## monoclinic Sr₄Te₃Se(0 1 0) surface (P2/c, No. 13), Sr₂Te₂ termination above Sr₂TeSe
r2SCAN+rVV10 results
filled surface states above valence top: 0.49 eV
tensile surface stress averaged over directions: 0.6 N/m

## monoclinic Zn₂(O₂)F₄ (C2/m, No. 12)
r2SCAN+rVV10 results
energy above hull: 76 meV/atom
cohesive energy: 3.48 eV/atom
density: 3.89 g/cm³

## half-Heusler niobium iron antimonide, self-trapped hole (STH)
DFT-r2SCAN results
remark: no self-trapped carrier was found
trapping energy: 0.00 eV

## tetragonal CaHAt (P4/nmm, No. 129)
r2SCAN+rVV10 results
energy above hull: 0.0 meV/atom
density: 5.58 g/cm³
formation energy with spin-orbit coupling: -1.090 eV/atom

## Ti2VB4 (Immm)
DFT-r2SCAN results
interband ε2 (0.5 eV): 40
interband ε2 (0.75 eV): 39
interband ε2 (1 eV): 36
interband ε2 (1.25 eV): 31
interband ε2 (1.5 eV): 25
interband ε2 (2 eV): 19

## Ia-3d Y3Al5O12(110) on P-1 Mg2V2O7(001)
r2SCAN+rVV10 results
shortest distance across: 1.77 Å

## P63/mmc C(0001) on P-3m1 PtS2(0001)
r2SCAN+rVV10 results
shortest distance across: 3.38 Å
interface dipole: -1.07 eV

## monoclinic C₁₆H₁₄Cr₂O₄Se (C2/c, No. 15)
r2SCAN+rVV10 results
mean Bader charge (Cr): 1.18 e
mean Bader charge (H): 0.07 e
mean Bader charge (C): 0.12 e
mean Bader charge (O): -1.22 e
mean Bader charge (Se): -0.48 e

## ilmenite-type magnesium metagermanate, +0.5% uniaxial strain along [0001]
PBEsol+D3(BJ) results
calculated band gap: 3.88 eV
expt.: unstrained MgGeO3 (Pbca): optical gap = 5.68 eV (polycrystal, 295 K, diffuse reflectance)

## rhombohedral As₂S₂Se (R3̄m, No. 166)
vdW-DF-cx results
mean electron mass: 0.15 m_e

## IrNi₃B₂, (100)-oriented film, about 11 Å thick ({111} on the underlying cubic axes), with Pd for the outermost Ir
DFT-HSE06 results
density of states within about 0.2 eV of the Fermi level: 0.282 states/eV per atom

## monoclinic Nb₄Ge₃ (C2/c, No. 15)
DFT-r2SCAN results
net moment: 0.00 μB/atom

## trigonal Na₃ClF₂ (P3̄m1, No. 164)
SOGGA11 results
remark: without LO-TO splitting
top optical phonon: 294 cm-1

## rhombohedral Sr₂O(CN₂) (R3̄m, No. 166), strontium-site vacancy
r2SCAN with HSE06 band edges results
zero phonon line (electron capture at charge -1): 3.23 eV
relaxation energy (electron capture at charge -1): 0.81 eV
mean phonon energy (electron capture at charge -1): 57 meV
lower bound on the Huang Rhys factor (electron capture at charge -1): 14.1
classical barrier to nonradiative capture (electron capture at charge -1): 1.82 eV
emission peak if radiative (electron capture at charge -1): 2.42 eV

## triclinic C₂₆H₃₀Cu₂N₄O₁₀ (P1̄, No. 2)
r2SCAN+rVV10 results
electrons per atom (filled shells, C 2p): 2.6
band centre from the valence band top (filled shells, C 2p): -5.42 eV
electrons per atom (filled shells, O 2p): 4.7
band centre from the valence band top (filled shells, O 2p): -4.03 eV

## NiPd5Si3 (I-4m2)
DFT-HSE06 results
density of states within about 0.2 eV of the Fermi level: 0.343 states/eV per atom

## WO3 (Iba2)
DFT-HSE06 results
calculated least direct gap: 3.27 eV
density: 5.86 g/cm³
energy above competing phases: 45 meV/atom
expt.: WO3 (P21/c): smallest direct gap = 3.5 eV (direct optical gap, photoelectrochemical), density = 7.1369 g/cm³ (specific gravity)

## monoclinic Cu₃Si₂ (C2/m, No. 12)
DFT-PBEsol results
volume: 12.3 Å³/atom

## cubic Nb₃WO₈ (Pm3̄m, No. 221), +2.4% uniaxial strain along [111]
DFT-HSE06 results
lowest optical phonon at the zone centre (negative if imaginary): -495.4 cm⁻¹

## MgGeAs₂(110) grown on TlSbTe₂(101̄1)
r2SCAN+rVV10 results
work of separation: 0.51 J/m²
shortest distance across: 2.62 Å
interface dipole: 0.60 eV

## orthorhombic Ag₁₄GaSn (Amm2, No. 38)
DFT-r2SCAN results
nearest neighbours (Ag–Ag): 2.88 Å
nearest neighbours (Ag–Ga): 2.88 Å
nearest neighbours (Ag–Sn): 2.92 Å

## triclinic Ca₈Fe₅W₃O₂₄ (P1̄, No. 2)
r2SCAN+U results
volume: 11.5 Å³/atom

## tetragonal Ti₆C₂O (P4₂/mnm, No. 136), isolated Si impurity
DFT-r2SCAN results
remark: it replaces C; with a chemical potential of -2.22 eV for the replaced atom
heat of solution from its element: 0.89 eV

## LaRh₂(110) grown on GeSe(001)
r2SCAN+rVV10 results
remark: this method failed a lab check: work of separation
work of separation: 2.50 J/m²

## hexagonal NbN(101̄1) grown on TiGa₃(001)
r2SCAN+rVV10 results
work of separation: 3.61 J/m²
shortest distance across: 2.23 Å
contact potential: -0.76 eV

## cubic Eu₃S₄ (europium(II,III) sulfide) (I4̄3d, No. 220)
DFT-r2SCAN results
log moment slope with log volume: 0.08
hydrostatic bulk modulus: 66.2 GPa
expt.: bulk modulus = 92 GPa (single crystal)

## monoclinic Pd₃Cu₆Au (P2₁/m, No. 11)
DFT-r2SCAN results
states at the Fermi level: 0.30 per eV per atom

## cubic strontium titanate (Pm3̄m, No. 221), oxygen-site vacancy, in the growth that favours it most
r2SCAN with HSE06 band edges results
remark: further charges may be stable; The perfect crystal gains by a distortion that a defect or a carrier set off in another calculation, so it is probably unstable at 0 K, and these numbers are for the undistorted form
formation energy with Fermi level at valence band top (charge +2): -6.46 eV
formation energy with Fermi level at valence band top (charge +1): -3.13 eV
formation energy with Fermi level at valence band top (charge 0): 0.21 eV

## a-Ta₂O₅-SiO₂-Al₂O₃-La₂O₃ (molar ratio 41.5:46.2:6.2:6.2)
r2SCAN+rVV10 results
remark: a learned potential made the glass
density: 5.50 g/cm³

## Li2BeH4 (P21/c)
DFT-r2SCAN results
highest phonon frequency: 1818 cm-1
highest longitudinal phonon frequency at gamma: 1818 cm-1
mean phonon frequency: 773 cm-1
Debye temperature of the mean phonon frequency: 1484 K
widest phonon gap: 477 cm-1
zero point energy: 143.8 meV/atom

## LiCuCO3 (Ibca)
r2SCAN shifted to the HSE06 gap results
onset of direct absorption at 1 per μm: 4.36 eV
calculated onset above band gap: 0.10 eV
onset of direct absorption at 10 per μm: 4.42 eV
direct absorption at 589 nm: 0.00 per μm
efficiency of an ideal solar cell 0.5 μm thick by direct absorption: 0.0 %

## orthorhombic Sc₇Te (Cmcm, No. 63)
DFT-r2SCAN results
states at the Fermi level per eV per atom of its element (Sc 3d): 0.95
states at the Fermi level per eV per atom of its element (Te 5s): 0.007
states at the Fermi level per eV per atom of its element (Te 5p): 0.059